Simulation summary

crystal	symmetry	system	method	remark	result	observed
CuIrZrHf	F-43m	-	r²SCAN	-	states at Fermi level with spin-orbit coupling 0.72 per eV per atom; cohesive energy with spin-orbit coupling 6.05 eV/atom	-
VOF₃	Pc	-	r2SCAN+rVV10	-	shear modulus 14.7 GPa; Young's modulus 36.3 GPa; Poisson ratio 0.23; density 3.37 g/cm³; hydrostatic bulk modulus 21.6 GPa; universal anisotropy index 1.6	VOF3 (phase not stated): density 2.459 g/cm³ (293 K, pycnometry)
TiSn	Pnma	-	r²SCAN	-	formation energy -0.19 eV/atom	-
PuMgTlCl₆	P-31c	-	r2SCAN+rVV10	-	electron density of states mass 13 m_e; effective density of conduction states at 300 K 1.2e+21 per cm³; distance to the next conduction band of its spin 0.00 eV; distance to the conduction bottom of the other spin 1.66 eV; hole density of states mass 24 m_e; effective density of valence states at 300 K 2.9e+21 per cm³	-
junction between β-Ga1.75Al0.25O3 and β-AlGa0.75In0.25O3 on a (−201) β-Ga1.75Al0.25O3 substrate	-	-	a dielectric-dependent hybrid with spin–orbit coupling	this method failed a lab check: barrier for holes	hole barrier from the first layer into the second 0.021 eV	-
Ti₂Fe₄O₉	P1	-	r2SCAN+U	-	formation energy -2.26 eV/atom	-
In3GaAl4P8	P3m1	Si substituting for Ga, 1 in 4	r²SCAN	doubtful: the moment doesn't fit the electron count, so bands are partly filled on this k-mesh	calculated widest gap near the Fermi level 0.551 eV; calculated gap between filled and empty levels 0.000 eV	-
Mo₄Nd₂LiKO₁₆	C2/c	-	r²SCAN	-	formation energy -2.61 eV/atom	-
RhCoAgF₆	P312	-	HSE06	-	calculated band gap 3.75 eV	-
SnPO₅H	P-1	-	r²SCAN	-	hole mass (at 7° from [11−1]) 1.9 m_e; hole mass (at 14° from [1−10]) 3.7 m_e; hole mass (at 17° from [111]) 8.4 m_e	-
ZrY₃	Pm-3m	-	SOGGA	-	formation energy 0.11 eV/atom	-
Zn₄MgTe₅(11-20) slab	P3m1	-	the study of adsorption in HSE06 (starting from r2SCAN+rVV10's structures)	-	adsorption energy of O by HSE06 1.02 eV; adsorption energy of S by HSE06 0.47 eV; adsorption energy of O less that of S by HSE06 0.55 eV	-
K2NpPuSe4	P2/m	-	r2SCAN+rVV10	-	electron density of states mass 7.4 m_e; effective density of conduction states at 300 K 5e+20 per cm³; distance to the next conduction band of its spin 0.09 eV; distance to the conduction bottom of the other spin 1.02 eV; hole mass 0.90 m_e; hole density of states mass 1.2 m_e	-
Ca2RhZn	P21/m	-	r²SCAN	-	colour CIELAB (L*) 78; colour CIELAB (a*) 2; colour CIELAB (b*) 1; colour CIELAB (C*) 2	-
double perovskite ReNiSr₂O₆	-	-	r2SCAN+U	-	net magnetic moment 0.30 μB/atom	-
CuIrSc₂	P4/mmm	-	r²SCAN	-	unscreened plasma energy of free electrons 5.07 eV; least unscreened plasma energy over polarisations 4.61 eV; lowest plasmon 12.96 eV; plasmonic quality −ε1/ε2 at 633 nm 0.31; sunlight absorbed by an opaque piece 43 %; daylight through a 10 nm film 43 %	-
AgIn4Ga	I4/mcm	-	r²SCAN	-	field gradient Vzz (Ga) 2.12 ×10²¹ V/m²; field gradient's asymmetry (Ga) 0.00; quadrupole coupling size (Ga) 8.75 MHz; highest NQR line (Ga) 4.38 MHz	-
ZnMgO₂	P-4m2	at p = 1.5 GPa	TASK	-	calculated band gap 3.61 eV	ZnMgO2 (alloy, P63mc): band gap 4.5 eV (film)
EuGe2I6	C2/m	-	r2SCAN+rVV10	-	site moments (Eu) 6.91 μB	-
Ca3Pd4In2	C2/m	-	r²SCAN	-	volume 22.6 Å³/atom	-
Ga₄Cu₃Ca₂	Fmmm	-	r²SCAN	-	states at the Fermi level per eV per atom of its element (Ca 3d) 0.51; states at the Fermi level per eV per atom of its element (Cu 3d) 0.089; states at the Fermi level per eV per atom of its element (Ga 4s) 0.073; states at the Fermi level per eV per atom of its element (Ga 4p) 0.43	-
YTl₃As₂O₆	P-3m1	-	r2SCAN shifted to the HSE06 gap	-	onset of direct absorption at 1 per μm 3.61 eV; calculated onset above band gap 0.09 eV; onset of direct absorption at 10 per μm 4.00 eV; direct absorption at 589 nm 0.00 per μm; efficiency of an ideal solar cell 0.5 μm thick by direct absorption 0.9 %	-
Tm	Fm-3m	-	r²SCAN	-	electrons outside the atoms per formula unit 0.05	-
chalcopyrite SnCdP₂	-	-	r2SCANh	-	calculated least direct gap 1.28 eV	band gap 1.17 eV (chalcopyrite)